First-principles data

We ran r²SCAN+rVV10 on HgPdS2 in C2/m and found that its formation energy is -0.3 eV/atom.
As measured, CuPd (Pm-3m) has a formation enthalpy of -25.3 kJ/mol. We ran DFT (PBE) on CsCl-type CuPd and found that its formation energy is -0.1 eV/atom.
When BaLa2PtO5 in P4/mbm is calculated with DFT (r2SCAN), the formation energy is -2.9 eV/atom.
We ran DFT (r2SCAN) on IrNi2Zr in P4/mmm, no. 123 and found that its formation energy is -0.6 eV/atom.
We ran r²SCAN+rVV10 on La2O2Te (lanthanum oxytelluride) in I4/mmm, no. 139 and found that its formation energy is -3.3 eV/atom.
We ran DFT (PBEsol) on Ca3BC2 in P42/mnm, no. 136 and found that its formation energy is 0.1 eV/atom.
We ran DFT (r2SCAN) on Ce3B2N4 in Immm, no. 71 (NM calculation) and found that its formation energy is -1.5 eV/atom.
We ran DFT (PBE) on In3Pd2Ti3 in P-62m, no. 189 and found that its formation energy is -0.4 eV/atom.